rhombohedral HfZrO2Se2 (R3)
functional: r2SCAN
volume: 16 Å³ per atom

rhombohedral diindium triselenide (In2Se3) (R3m)
functional: r2SCAN
density: 5.47 g/cm³
energy above competing phases: -20 meV/atom
cohesive energy: 3.16 eV/atom
measured: In2Se3 (P63/mmc): density = 5.67 g/cm³; In2Se3 (phase not stated): cohesive energy = 3.05 eV per atom (heats of formation)

hexagonal KNi3Bi4As (P6/mmm)
functional: r2SCAN
density: 8.17 g/cm³
cohesive energy: 3.03 eV/atom
states at Fermi level: 0.40 per eV per atom

zinc-blende InSb (F-43m)
functional: PET-OMAD-S (machine-learned potential)
volume: 35 Å³ per atom
measured: volume = 34.12 Å³/atom (diffraction)

rhombohedral SrCaN (R3m)
functional: r2SCAN
resistivity at 300 K: 10 μΩ cm

Bi2SiO5 (Cmc21)
functional: r2SCAN
calculated least direct gap: 3.31 eV

hexagonal Ag3Rh (P-6m2)
functional: r2SCAN
volume: 16 Å³ per atom

orthorhombic Ta3CN2 (Ima2)
functional: MS2
calculated band gap: 0.0 eV